DFT results

crystal & space group & system & functional & remark & volume [Å^3/atom] & lab value \\
\hline
SrCaSe₂ & P4/mmm & - & r2SCAN+rVV10 & - & 28 & - \\
Y₄SiSe₃ & Cmmm & - & DFT (r2SCAN) & - & 24 & - \\
Hf₃ZrIn₂C₂ & P3m1 & - & DFT (r2SCAN) & - & 18 & - \\
Na₂MgH₄ & I4₁/acd & - & DFT (r2SCAN) & - & 12 & - \\
AlBO₃ (aluminum orthoborate) & C2/c & - & DFT (r2SCAN) & - & 8 & AlBO3 (R-3c): volume = 7.91 Å³/atom (diffraction) \\
CuAgCdSiSe₂Te₂ & Ama2 & - & PET-OMat-S+D3(BJ) (machine-learned potential) & - & 26 & - \\
Na₄CuO₃ & Cm & - & r2SCAN+U & - & 13 & - \\
Rb₂Cu₂ZrS₄ & P4₂/mcm & - & r2SCAN+rVV10 & - & 24 & - \\
Th₂PCl₂ & P3̄m1 & - & r2SCAN+rVV10 & - & 27 & - \\
LaScTcO₆ & C2 & - & DFT (r2SCAN) & - & 13 & - \\
Ti₄Mo₃ & Cm & biaxially strained by -2% in the (010) plane & hybrid DFT (HSE06) & - & 16 & - \\
InSe (indium monoselenide) & P6₃/mmc & input structure: wurtzite (B4) & r2SCAN+D3(BJ) & - & 30 & - \\
Cr₂PdC & R3m & - & DFT (r2SCAN) & - & 12 & - \\
Ba₃In₂O₆ & I4/mmm & - & DFT (r2SCAN) & - & 17 & volume = 17.29 Å³/atom (diffraction) \\
Mg4SeO3 & Pm-3m & - & DFT (r2SCAN) & - & 12 & - \\
C6H6ClN3 & P21/c & - & r2SCAN+rVV10 & - & 10 & volume = 11.21 Å³/atom (298 K, diffraction) \\
rock-salt yttrium arsenide & Fm3̄m & - & DFT (PBEsol) & doubtful & 24 & volume = 24.21 Å³/atom (diffraction) \\
RhCl₄F₆ & P2₁/c & - & r2SCAN+rVV10 & - & 17 & - \\
YRhAgZn & F-43m & - & r2SCAN+D3(BJ) & - & 18 & - \\
Ag₆Mo₁₀O₃₃ & P1̄ & - & RPBE & it relaxed far from the starting structure & 21 & volume = 13.71 Å³/atom (diffraction) \\
YNi2Si2 & I4/mmm & - & DFT (r2SCAN) & - & 15 & volume = 14.97 Å³/atom (diffraction) \\
Ga₄BAs₅ & I4̄m2 & -2% strain applied along the [100] axis & GFN1-xTB (tight binding) & - & 21 & - \\
C14H17N5O & P-1 & - & r2SCAN+rVV10 & - & 9 & - \\
TmFe₂Al & P6₃/mmc & - & DFT (r2SCAN) & - & 16 & - \\